First-principles data

With a hybrid's calculation of manganese's light (HSE06 ΔSCF on r2SCAN+U's structure, scaled to measurement), we obtain for double perovskite La2MgSnO6 a photon energy of Mn(II) emission of 1.73 eV.
With a hybrid's calculation of manganese's light (HSE06 ΔSCF on r2SCAN+U's structure, scaled to measurement), we obtain for Mg3CdSe4 (P-43m) a photon energy of Mn(II) emission of 2.21 eV.